Computed values

compound, symmetry, system, method, remark, result, experimental value
Ni3S8Ta2, Pbam, "V_Ni, site 2a at 0 0 0, in the growth that favours it most", r2SCAN with HSE06 band edges, -, energy of defect formation with the Fermi level at the gap centre 1.89 eV, -
CuScSe2, C2/m, -, r2SCAN with spin–orbit coupling, -, spin-orbit split-off energy 0.24 eV; magnitude of the valence-band spin splitting 0.00 meV; VB spin-splitting coefficient α 0.00 eV Å; conduction-band spin splitting 0.00 meV; linear spin-splitting coefficient of the conduction band 0.00 eV Å, -
As2Ga2NbTi, P4mm, on the lattice of TiNbSi2As2, HSE06 hybrid DFT, -, lowest optical-branch frequency at the BZ center (negative for an imaginary mode) 94.76 cm^-1, -
RuTa3, Pm-3n, "Fe_Ru, 1 in 8", AM05, doubtful: it includes the strain energy of another functional's geometry, ΔE_sub 0.8 eV, -
hexagonal FeGe, P6/mmm, -, MACE-MPA-0 (machine-learned potential), without LO-TO splitting, highest-frequency Γ mode without LO–TO splitting 324 cm^-1, "FeGe (cubic B20, P213): highest zone-centre phonon 290 cm⁻¹ (single crystal, far-infrared reflectivity)"
La2Mn2O3S2, I4/mmm, -, PBEsol+DMFT, -, computed Eg 3.1 eV, -
B2MnMo2, Immm, -, r2SCAN meta-GGA, -, Mo 4d orbital occupancy per atom 5.1; occupied Mo 4d band center relative to the Fermi level -3.40 eV; Mn 3d orbital occupancy per atom 5.7; occupied Mn 3d band center relative to the Fermi level -2.69 eV; B 2p orbital occupancy per atom 2.6; occupied B 2p band center relative to the Fermi level -4.62 eV, -
B2NiRh2, C2/c, -, r2SCAN meta-GGA, -, ε2^inter(3 eV) 14; ε2^inter(5 eV) 8.4, -
Zr5AlPb2, I4/mcm, "(100) surface, ending in Zr over Pb", r2SCAN meta-GGA, -, mean in-plane tensile surface stress 1.2 N/m, -
AgGaS1.5Te0.5, I-42d, random-alloy phase, r2SCAN+rVV10, -, heat of formation -0.5 eV/atom, -
Ge4IrNi3, Pm, -, r2SCAN meta-GGA, -, absorption cross section per unit volume of a small sphere in water from 400 to 700 nm 13 μm²/μm³; absorption cross section per unit volume of a small sphere in water from 700 to 1350 nm 4.4 μm²/μm³, -
ordered SnAs0.5P0.5, Amm2, -, DFT (PBEsol), -, mean density of states in a window of roughly ±0.4 eV centred on EF 0.312 states/eV per atom, -